Calculated properties

We ran SevenNet-l3i5+D3(BJ) (machine-learned potential) on ScPdAs (F-43m) (remark: without LO-TO splitting) and found that its ω_max(Γ) is 235 1/cm.
When the H interstitial in orthorhombic ordered Hg0.25Zn0.75Te (Pmn21) (in the growth that favours it most) is calculated with r²SCAN+rVV10 with HSE06 band edges, the defect formation energy of the +1 charge state for E_F at the valence band edge is 1.34 eV, the defect formation energy of the 0 charge state for E_F at the valence band edge is 2.63 eV and the defect formation energy of the -1 charge state for E_F at the valence band edge is 2.97 eV.
When orthorhombic C6H3Br3N2 (Pca21) is calculated with r²SCAN + spin-orbit coupling, the energy separation of the spin-split valence bands is 3 meV and the energy separation of the spin-split conduction bands is 0.00 meV.
When orthorhombic PtSiYb (Pnma) is calculated with r2SCAN, the elastic tensor component C11 is 168 GPa, the elastic tensor component C12 is 81.9 GPa, the elastic tensor component C13 is 85.3 GPa, the elastic tensor component C22 is 222 GPa, the elastic tensor component C23 is 115 GPa and the elastic tensor component C33 is 196 GPa.
We ran r²SCAN+D3(BJ) on rhombohedral Al6Sn5 (R-3c) (remark: doubtful) and found that its average electron effective mass is 0.08 m₀.
We ran r2SCAN on tetragonal NbRh5Si (P4/mmm) and found that its ħω_p (intraband, unscreened) is 5.01 eV, its first (lowest) plasmon energy is 22.38 eV, its solar absorptivity of the opaque material is 39 %, its daylight transmittance of a 10 nm film is 14 %, its width of the hyperbolic frequency range is 0.00 eV and its average interband ε₂ between 800 and 2500 nm is 39.
When rhombohedral I6In2LaNa (R3) is calculated with LAK (remark: doubtful: it includes the strain energy of another functional's geometry), the enthalpy of formation is -1.4 eV atom⁻¹.
We ran HSE06 + spin-orbit coupling on electron transport in cubic ordered In0.875Al0.125As (F-43m) and found that its (PF/τ)_max (300 K) is 0.79 ×10¹⁰ W/(m K² s), its (PF/τ)_max (600 K) is 2.2 ×10¹⁰ W/(m K² s) and its (PF/τ)_max (900 K) is 4.0 ×10¹⁰ W/(m K² s).
We ran r²SCAN shifted to the HSE06 gap on rhombohedral Cm6ReO12 (R-3) and found that its static index of refraction (electronic only) is 2.27, its high-frequency dielectric constant is 5.15, its refractive index at 589 nm is 2.38, its long-wavelength refractive-index anisotropy is 0.069, its Δn at 589 nm is 0.188 and its optical absorption edge at 1 μm⁻¹ (direct transitions only) is 1.88 eV.
When CN (Pnnm) is calculated with HSE06, the high-frequency dielectric constant is 4.81, the optical index n is 2.19, the double refraction is 0.130, the R (below E_g) is 0.140 and the optical polarizability is 1.64 Å³ per formula unit. Measurements on CN (Pbca) find a refractive index of 1.462 (film, at 670 nm, 100 K, two-laser interferometry).
We ran r²SCAN+D4 on orthorhombic Ba2BiCaNa3P2 (Amm2) and found that its minimum optical phonon frequency ω_min at the Γ point (imaginary modes negative) is 60.42 1/cm.
When monoclinic B2Rh3 (C2/m) (no spin) is calculated with r2SCAN, the theoretical density is 10.18 g/cm^3, the E_coh per atom is 6.01 eV atom⁻¹ and the DOS at E_F is 0.52 per eV per atom.
We ran r²SCAN+U on monoclinic Ca3MnO4 (C2/m) and found that its modulus of rigidity is 74.4 GPa, its Young's modulus E is 186 GPa, its Poisson's ratio σ is 0.25, its theoretical density is 3.81 g/cm^3, its bulk modulus under hydrostatic loading is 125 GPa and its universal anisotropy is 0.03.
We ran r2SCAN on trigonal Cr8Nb3W (P3m1) (remark: metallic, and in good metals electrons carry most of the heat) and found that its B/G ratio is 2.95, its longitudinal wave velocity is 5.72 km s⁻¹, its shear-wave speed c_s is 2.76 km s⁻¹, its average acoustic velocity is 3.11 km s⁻¹, its θ_Debye is 387 K and its minimum lattice thermal conductivity is 1.1 W/m-K.
When monoclinic AsBa2BiSn (P21/m) is calculated with r²SCAN+rVV10, the Sn–As nearest-neighbor distance is 2.62 Å, the Sn–Bi nearest-neighbor distance is 3.00 Å and the Ba–As nearest-neighbor distance is 3.11 Å.
We ran WC on trigonal BiBr6CdRb (P312) (remark: doubtful: it relaxed to a cell whose proportions differ from the given one's by over 8%; without LO-TO splitting) and found that its ω_max(Γ) is 171 1/cm.
We ran r²SCAN+rVV10 on monoclinic Se2Te6TiZr3 (P2/m) and found that its calculated E_gap is 0.0 eV.
When Sr4ZrPb3O12 (P-1) (+1.6% biaxial strain in the (010) plane) is calculated with PBEsol, the minimum optical phonon frequency ω_min at the Γ point (imaginary modes negative) is 63.07 1/cm, the average high-frequency dielectric constant is 5.830 and the direction-averaged n(0) is 2.414.
When orthorhombic Ga5In7 (Pmm2) is calculated with r2SCAN, the average Bader volume of In is 24.5 Å³ and the average Bader volume of Ga is 20.7 Å³.
When a neutral Mg vacancy in tetragonal Ag2MgS4Sn (P-42m) (Mg-rich) is calculated with r2SCAN, the unrelaxed formation energy E_f is 5.24 eV and the Δμ_tot is 0.0 μ_B.
When orthorhombic AgAuHf2 (Pmma) is calculated with r2SCAN, the number of 5d electrons per hafnium atom in filled states is 3.1, the mean energy of the filled hafnium 5d states measured from the Fermi level is -1.94 eV, the number of 4d electrons per silver atom in filled states is 9.7, the mean energy of the filled silver 4d states measured from the Fermi level is -5.47 eV, the number of 5d electrons per gold atom in filled states is 9.5 and the mean energy of the filled gold 5d states measured from the Fermi level is -5.29 eV.
When Ag2Au3Zn7 (P2/m) is calculated with r2SCAN, the real dielectric function ε_1(633 nm) is -16 and the imaginary part of the dielectric function at 633 nm is 26.
We ran r²SCAN+D3(BJ) on rhombohedral AsBiSe3 (R3m) (at 2 GPa) and found that its unit-cell edge length a is 3.916 Å, its unit-cell parameter c is 27.82 Å, its theoretical density is 7.023 g/cm^3, its mean nearest-neighbour (NN) spacing is 2.742 Å, its minimum first-shell distance around Se is 2.637 Å and its distance from Se to its farthest first-shell neighbor is 3.017 Å.
When monoclinic AuMg4Rh (C2/m) is calculated with r2SCAN, the mean Bader effective charge Q_B of Mg is 1.47 e, the mean Bader effective charge Q_B of Rh is -3.27 e and the mean Bader effective charge Q_B of Au is -2.60 e.
When melt-quenched amorphous HfO2-TiO2 (molar ratio 72:28) is calculated with r²SCAN+rVV10 (remark: a learned potential made the glass), the Cahill-Pohl lower limit to the thermal conductivity at 300 K is 0.97 W/m-K, the high-T Cahill-Watson-Pohl minimum thermal conductivity is 1.1 W/m-K, the longitudinal elastic wave speed is 5.04 km s⁻¹ and the transverse sound speed c_T is 2.61 km s⁻¹.
When hexagonal Ga2Ni4YZr (P-6m2) is calculated with r²SCAN+rVV10, the electronic DOS in a window of about ±0.2 eV centered on the Fermi energy is 0.643 states/eV per atom.
We ran r2SCAN on hexagonal B4Ce3Co11 (P6/mmm) and found that its distance to the convex hull is 14 meV per atom, its E_coh per atom is 5.20 eV atom⁻¹ and its theoretical density is 8.61 g/cm^3.
When monoclinic In3S5Tl (C2/m) is calculated with HSE06, the calculated E_g^dir is 2.65 eV and the calculated energy gap including spin-orbit interaction is 2.53 eV.
We ran r²SCAN+rVV10 on the (110) face of monoclinic Ag2HgSSe3Sn (Cm) (outermost layer a half-occupied layer of Hg, subsurface Se, from the bulk band edges) and found that its surface electron affinity χ is 5.2 eV.
We ran PBEsol on a neutral Al vacancy (site 6 of 6) in monoclinic Al6AsN3P2 (Pm) (24-atom cell) and found that its electronic DOS in a window of about ±0.4 eV centered on the Fermi energy is 0.186 states/eV per atom.
When ZrPdPtZn (I-4m2) is calculated with r2SCAN (remark: metallic, and in good metals electrons carry most of the heat), the Wiedemann–Franz electronic thermal conductivity at 300 K is 17 W/m-K, the B/G ratio is 3.52, the longitudinal wave velocity is 4.51 km s⁻¹, the shear-wave speed c_s is 2.05 km s⁻¹, the average acoustic velocity is 2.31 km s⁻¹, the θ_Debye is 272 K and the minimum lattice thermal conductivity is 0.75 W/m-K.
When monoclinic O22V9 (P21) is calculated with r²SCAN+U, the VB effective density of states at 300 K is 7.1e+20 per cm³, the energy separation to the next valence band of the same spin is 0.00 eV and the energy distance to the opposite-spin VBM is 1.42 eV.